Calculated properties

- BiSiTe₃ (space group R-3), at 300 K: r²SCAN+rVV10 κph ∥ a 2.8 W/(m·K), κL along b 2.8 W/(m·K), lattice thermal conductivity along [001] 0.74 W/(m·K); vs expt.: thermal conductivity = 1.01 W/(m K) (polycrystal, 310 K, less the electrons' part), thermal conductivity = 0.85 W/(m K) (polycrystal, 310 K, less the electrons' part)
- CuV₂(PO₄)₃ (space group C2): HSE06 hybrid DFT maximum absolute site-projected moment within V spheres 1.39 Bohr magnetons, maximum absolute site-projected moment within Cu spheres 0.71 Bohr magnetons
- brownmillerite Ba₂In₂O₅(100) on a cubic CrN(100) substrate: r²SCAN+rVV10 shortest distance across the interface 1.73 Å
- ZrBr₂Cl₂ (space group P2/c): r²SCAN+rVV10 n(Zr 4d) per atom summed over filled states 2.5, n(Br 4p) per atom summed over filled states 5.3, mean energy of the filled bromine 4p states measured from the valence band edge -1.05 eV, n(Cl 3p) per atom summed over filled states 5.4, mean energy of the filled chlorine 3p states measured from the valence band edge -2.52 eV
- MgSc₂Au (space group P4/mmm), neutral Mg antisite on the Au site (Mg_Au), 32-atom cell: HSE06 hybrid DFT electronic DOS in a window of about ±0.4 eV centered on the Fermi energy 0.383 states/eV per atom
- BaHf₅Sn₃ (space group I4/mmm): r2SCAN meta-GGA mass density 9.49 g/cc, energy above the lowest-energy combination of other phases 147 meV per atom, cohesive energy 5.15 eV atom⁻¹, D(EF) 0.85 per eV per atom
- Y₂NiRh (space group Amm2): r2SCAN meta-GGA second-order elastic constant C11 119 GPa, second-order elastic constant C12 80.2 GPa, second-order elastic constant C13 84.7 GPa, second-order elastic constant C22 119 GPa, second-order elastic constant C23 64.2 GPa, second-order elastic constant C33 125 GPa
- rhenium dioxide trifluoride (ReO₂F₃) (space group P2₁/c): r²SCAN+rVV10 second-order elastic constant C11 33.3 GPa, second-order elastic constant C12 8.1 GPa, second-order elastic constant C13 14.6 GPa, second-order elastic constant C22 44.7 GPa, second-order elastic constant C23 12.9 GPa, second-order elastic constant C33 33.3 GPa